Computed values

crystal & functional & calculated E_g [eV] & expt. \\
\hline
scheelite-type barium molybdate(VI) & DFT-LDA & 4.05 & optical gap 4.43 eV (at an unstated temperature, by optical absorption, on a single crystal) \\